Computed values

LaScPd₅Si₂ (space group #123) by DFT (r2SCAN) => NN Si–Si separation 2.27 Å, nearest-neighbour bond length d(Pd–Si) 2.39 Å, nearest-neighbour bond length d(La–Pd) 2.93 Å, nearest-neighbour bond length d(Sc–Pd) 3.12 Å
CaCo(PO4)2 (space group C2/m) by DFT (r2SCAN) => mean-field ordering temperature 126 K, Curie-Weiss temperature θCW 126 K, width of the magnon spectrum 30 meV
Mg₂SiO₄ (space group #36), holes by r²SCAN+SOC => maximum S²σ/τ at 300 K 25 ×10¹⁰ W/(m K² s), maximum S²σ/τ at 600 K 37 ×10¹⁰ W/(m K² s), maximum S²σ/τ at 900 K 43 ×10¹⁰ W/(m K² s)
V₈Ga (space group #69) by DFT (r2SCAN) => logarithmic volume derivative of the magnetic moment 4.42, bulk modulus 154 GPa
NbNi₂P₂ (space group #164) by r²SCAN+rVV10 => net magnetization 0.00 μB per atom
MgInAlGeAs4 (space group I-4) by DFT (r2SCAN) => calculated density 4.47 g/cm³, signed distance to the hull of all other phases (positive above) 13 meV per atom, cohesive energy (E_coh) 3.31 eV per atom
rhombohedral Bi₂Se₃ by HSE06+SOC => undoped electrical conductivity over relaxation time at 300 K 0.065 ×10¹⁸ per Ω m s, undoped electrical conductivity over relaxation time at 600 K 0.53 ×10¹⁸ per Ω m s, undoped electrical conductivity over relaxation time at 900 K 1.6 ×10¹⁸ per Ω m s
Mn₂Fe(CN)₆ (space group #162) by DFT (r2SCAN) => antiferromagnetic transition temperature 29 K, mean-field ordering temperature 46 K, Curie-Weiss temperature θCW -27 K, width of the magnon spectrum 5.1 meV, maximum spin-wave velocity 1.6 km/s
Cs₂MgCrS₄ (space group #70) by r²SCAN+rVV10 => hole eff. mass (b direction) 12 m_e, effective mass of holes in the a direction 16 m_e, m*h,∥c 22 m_e
Cs2Na2Mg4SbAs3 (space group I4mm), -2.4% biaxial strain in the (001) plane by DFT (r2SCAN) (remark: without LO-TO splitting) => highest phonon wavenumber at q = 0 (without LO–TO splitting) 355 cm^-1
cubic pyrochlore Bi₂Ti₂O₇, n-type carriers by r²SCAN+SOC => S (300 K, doping 1e+18 cm⁻³) -659 μV K⁻¹, S (300 K, doping 1e+19 cm⁻³) -461 μV K⁻¹, S (300 K, doping 1e+20 cm⁻³) -271 μV K⁻¹, S (300 K, doping 1e+21 cm⁻³) -116 μV K⁻¹
Ce₄CmO₉ (space group #44) by r²SCAN+U (remark: One compound that might be among its lowest competing phases, Ce16O27 (from the Materials Project, space group P1, with 86 atoms in its primitive cell), went uncalculated, so the energy above the hull may be too low) => hull distance 31 meV per atom
Rb₃MnO₃ (space group #14) by r²SCAN+U => EFG tensor eigenvalue Vzz for Mn 3.97 ×10²¹ V/m², asymmetry parameter η of the Mn EFG tensor 0.24, Mn quadrupolar coupling constant CQ (absolute value) 31.7 MHz, highest pure quadrupole resonance frequency of manganese 9.39 MHz
amorphous aluminum lanthanum oxynitride (Al₀.₅₄La₀.₄₆O₁.₀₉₁N₀.₂₇₃) by DFT (r2SCAN) (remark: a learned potential made the glass) => low-frequency dielectric constant 17.775
HfTi₂C₃ (space group #164) by DFT (r2SCAN) => 300 K resistivity of 8-nm-wide square nanowires calculated with the r²SCAN functional 42.9 μΩ-cm
C₁₃H₁₄N₄OS (space group #4) by r²SCAN+rVV10 => electron effective mass m* 5.00 m_e